Simulation summary

We ran HSE06+D3 on orthorhombic perovskite terbium orthoferrite and found that its lattice parameter a is 5.564 Å, its cell length b is 7.563 Å and its lattice parameter c is 5.255 Å. Experiment gives it a = 5.598, b = 7.642, c = 5.329 Å (powder XRD, on the paper's own axes).
We ran DFT-HSE06 on monoclinic silicon dioxide (SiO2) [#12] and found that its lattice parameter a is 10.41 Å, its cell length b is 15.13 Å, its lattice parameter c is 8.955 Å, its crystal density is 1.762 g cm⁻³, its average nearest-neighbour interatomic distance is 1.605 Å and its angle β between the conventional lattice vectors a and c is 105.4 deg. In the lab, SiO2 (phase not stated) shows a density of 2.65 g/cm³ (crystalline).
We ran DFT-r2SCAN on cubic titanium rhodium arsenide TiRhAs [#216] and found that its lattice parameter a is 5.856 Å, its crystal density is 7.466 g cm⁻³ and its average nearest-neighbour interatomic distance is 2.536 Å.
We ran DFT-r2SCAN on the point defect Ge_{Ga} (next to 2 As and 2 P) in orthorhombic Ga2Al4P3As3 [#25] (1 in 4) and found that its lattice parameter a is 3.966 Å, its cell length b is 3.945 Å, its lattice parameter c is 16.65 Å, its mean dopant-site bond length (CN = 4) is 2.451 Å and its ΔV_atom/V_atom is 0.412 %.
When Ti3VS3Se5 [P3m1] (+1.5% uniaxial strain along [1-100]) is calculated with rev-vdW-DF2, the lattice parameter a is 3.418 Å, the lattice parameter c is 24.44 Å, the crystal density is 4.650 g cm⁻³, the average nearest-neighbour interatomic distance is 2.498 Å, the minimum distance from V to its nearest neighbors is 2.415 Å and the longest V bond length in the first coordination shell is 2.434 Å.
When hexagonal scandium manganese germanide ScMnGe [#189] is calculated with DFT-r2SCAN, the lattice parameter a is 6.844 Å, the lattice parameter c is 3.881 Å, the crystal density is 5.460 g cm⁻³, the average nearest-neighbour interatomic distance is 2.665 Å and the shortest distance between manganese and a neighbouring atom is 2.586 Å. Measurements on it find a = 6.677 Å.
We ran vdW-DF-cx on orthorhombic La-Rh compound LaRh [#63] and found that its lattice parameter a is 3.930 Å, its cell length b is 11.141 Å and its lattice parameter c is 4.154 Å.
We ran DFT-r2SCAN on tetragonal yttrium zinc germanide YZn2Ge [#123] (+2.4% biaxial strain in the (001) plane) and found that its lattice parameter a is 4.220 Å, its lattice parameter c is 4.329 Å, its crystal density is 6.297 g cm⁻³, its average nearest-neighbour interatomic distance is 2.984 Å, its minimum distance from Ge to its nearest neighbors is 2.984 Å and its longest Ge bond length in the first coordination shell is 3.023 Å.
When ScCo4Au [F-43m] is calculated with DFT-r2SCAN, the lattice parameter a is 6.839 Å.
We ran DFT-r2SCAN on the point defect Al_{Si} (site 2 of 4) in monoclinic tin silicide SnSi2 [#10] (1 in 16) and found that its lattice parameter a is 7.167 Å, its cell length b is 4.121 Å, its lattice parameter c is 10.10 Å, its mean dopant-site bond length (CN = 4) is 2.518 Å and its ΔV_atom/V_atom is 0.870 %.
We ran DFT-r2SCAN on orthorhombic potassium gold antimonide K2AuSb [#63] and found that its lattice parameter a is 10.47 Å, its cell length b is 7.896 Å and its lattice parameter c is 6.575 Å. When it is measured, a = 10.459 Å (powder diffraction, on the paper's own axes).
When AgSnBi [F-43m] is calculated with DFT-r2SCAN, the lattice parameter a is 6.912 Å, the crystal density is 8.761 g cm⁻³ and the average nearest-neighbour interatomic distance is 2.993 Å.
When monoclinic tantalum niobium cobalt silicide TaNb3Co2Si4 [#5] is calculated with DFT-r2SCAN, the lattice parameter a is 6.167 Å, the cell length b is 7.761 Å, the lattice parameter c is 6.168 Å, the crystal density is 8.200 g cm⁻³, the average nearest-neighbour interatomic distance is 2.400 Å and the angle β between the conventional lattice vectors a and c is 108.8 deg.
We ran DFT-HSE06 on the point defect As_{O} (site 5 of 5) in monoclinic yttrium(III) oxide (1 in 18) and found that its lattice parameter a is 14.06 Å, its cell length b is 3.613 Å, its lattice parameter c is 8.911 Å, its mean dopant-site bond length (CN = 5) is 2.752 Å and its ΔV_atom/V_atom is 6.158 %.
We ran DFT-r2SCAN on orthorhombic Ti2Cr2CN3 [#35] (+0.5% uniaxial strain along [001]) and found that its lattice parameter a is 4.216 Å, its cell length b is 4.218 Å, its lattice parameter c is 8.420 Å, its crystal density is 5.629 g cm⁻³, its average nearest-neighbour interatomic distance is 2.056 Å and its minimum distance from Cr to its nearest neighbors is 2.014 Å.
We ran DFT-r2SCAN on cristobalite-type boron arsenate [#82] (+1.2% biaxial strain in the (110) plane) and found that its lattice parameter a is 4.505 Å, its lattice parameter c is 6.906 Å, its crystal density is 3.549 g cm⁻³, its average nearest-neighbour interatomic distance is 1.510 Å, its minimum distance from O to its nearest neighbors is 1.473 Å and its longest O bond length in the first coordination shell is 1.473 Å. In the lab, unstrained BAsO4 (tetragonal, I-4) shows a = 4.467, c = 6.79 Å and a density of 3.64 g/cm³ (298 K).
When rhombohedral strontium cobalt zinc oxide Sr3CoZnO6 [#167] (no spin) is calculated with DFT-r2SCAN, the lattice parameter a is 9.513 Å, the lattice parameter c is 10.82 Å, the crystal density is 5.678 g cm⁻³ and the average nearest-neighbour interatomic distance is 2.094 Å. In experiments on Sr3CoZnO6 (K4CdCl6 type, R-3c), a = 9.552, c = 10.888 Å.
We ran DFT-HSE06 on rhombohedral strontium bismuth hafnium oxide SrBi2HfO6 [#146] (at 6 GPa) and found that its lattice parameter a is 5.938 Å, its lattice parameter c is 14.48 Å, its crystal density is 8.786 g cm⁻³, its average nearest-neighbour interatomic distance is 2.153 Å, its minimum distance from O to its nearest neighbors is 2.036 Å and its longest O bond length in the first coordination shell is 2.367 Å.
We ran DFT-PBEsol on Zn substituting for Mn (4-fold site) in Mn5NiS8 [I-4m2] (1 in 10) and found that its lattice parameter a is 6.727 Å, its lattice parameter c is 9.505 Å, its mean dopant-site bond length (CN = 4) is 2.251 Å and its ΔV_atom/V_atom is 0.891 %.
When trigonal titanium molybdenum tantalum carbide TiMoTaC3 [#156] (-2% uniaxial strain along [0001]) is calculated with DFT-r2SCAN, the lattice parameter a is 3.122 Å, the lattice parameter c is 7.441 Å, the crystal density is 9.540 g cm⁻³, the average nearest-neighbour interatomic distance is 2.180 Å, the minimum distance from Mo to its nearest neighbors is 2.181 Å and the longest Mo bond length in the first coordination shell is 2.194 Å.
When the point defect Li_{Zn} in orthorhombic Sc-Zn-Al compound Sc2ZnAl3 [#25] (12.5% Li) is calculated with DFT-r2SCAN, the lattice parameter a is 3.193 Å, the cell length b is 4.424 Å, the lattice parameter c is 7.649 Å, the mean dopant-site bond length (CN = 3) is 2.528 Å and the ΔV_atom/V_atom is 0.382 %.
When rhombohedral Ir-Cu-Al compound Ir2CuAl4 [#166] is calculated with DFT-r2SCAN, the lattice parameter a is 4.212 Å, the lattice parameter c is 19.97 Å, the crystal density is 9.029 g cm⁻³, the average nearest-neighbour interatomic distance is 2.503 Å, the minimum distance from Ir to its nearest neighbors is 2.477 Å and the longest Ir bond length in the first coordination shell is 2.883 Å.
When tetragonal AgInGeSe4 [#82] is calculated with DFT-r2SCAN, the lattice parameter a is 5.831 Å, the lattice parameter c is 10.99 Å, the crystal density is 5.430 g cm⁻³ and the average nearest-neighbour interatomic distance is 2.455 Å.
When Ir substituting for Ru (site 1 of 2) in Ru2CoNiAl4 [P4/mmm] (1 in 8) is calculated with DFT-PBEsol, the lattice parameter a is 4.120 Å, the lattice parameter c is 5.827 Å, the mean dopant-site bond length (CN = 8) is 2.558 Å and the ΔV_atom/V_atom is 0.198 %.
When Mn substituting for Cr in MgCrIn5 [P4/mmm] (1 in 4) is calculated with DFT-PBEsol, the lattice parameter a is 4.599 Å, the lattice parameter c is 7.564 Å, the mean dopant-site bond length (CN = 8) is 2.740 Å and the ΔV_atom/V_atom is -0.098 %.
We ran DFT-HSE06 on chalcopyrite copper aluminum sulfide [#122] and found that its lattice parameter a is 5.330 Å and its lattice parameter c is 10.46 Å. When it is measured, a = 5.323, c = 10.44 Å (chalcopyrite, 298 K).
When the point defect Cu_{Pd} (next to 2 Au and 10 Pd) in cubic Pd-Au compound Pd7Au [#225] (1 in 28) is calculated with DFT-PBEsol, the lattice parameter a is 7.791 Å, the mean dopant-site bond length (CN = 12) is 2.725 Å and the ΔV_atom/V_atom is -0.581 %.
When tetragonal beryllium cadmium oxide BeCdO2 [#122] is calculated with DFT-r2SCAN, the lattice parameter a is 4.648 Å, the lattice parameter c is 7.668 Å, the crystal density is 6.152 g cm⁻³, the average nearest-neighbour interatomic distance is 1.799 Å, the minimum distance from O to its nearest neighbors is 1.661 Å and the longest O bond length in the first coordination shell is 1.661 Å.
We ran SCAN on zircon-type ZrSiO4 and found that its lattice parameter a is 6.616 Å and its lattice parameter c is 5.982 Å. As measured, it has a = 6.58, c = 5.93 Å (zircon).
When TaCl4 [C2/m] is calculated with r2SCANh, the lattice parameter a is 12.251 Å, the cell length b is 6.775 Å, the lattice parameter c is 8.409 Å and the angle β between lattice vectors a and c is 131.31 deg. When it is measured, a = 11.898, b = 6.775, c = 8.145 Å (diffraction cell quoted from ICSD 402406, on the paper's own axes).
When monoclinic tungsten titanium vanadium oxide WTiV2O8 [#8] is calculated with DFT-r2SCAN, the lattice parameter a is 12.28 Å, the cell length b is 3.860 Å, the lattice parameter c is 6.436 Å, the crystal density is 5.244 g cm⁻³, the average nearest-neighbour interatomic distance is 1.865 Å and the angle β between the conventional lattice vectors a and c is 106.7 deg.
When the point defect N_{O} in tetragonal cesium ruthenium oxide Cs4RuO4 [#87] (1 in 16) is calculated with DFT-r2SCAN (remark: not the ground state), the lattice parameter a is 8.650 Å, the lattice parameter c is 5.935 Å, the mean distance between the dopant and the closest atom is 1.716 Å and the ΔV_atom/V_atom is 0.251 %.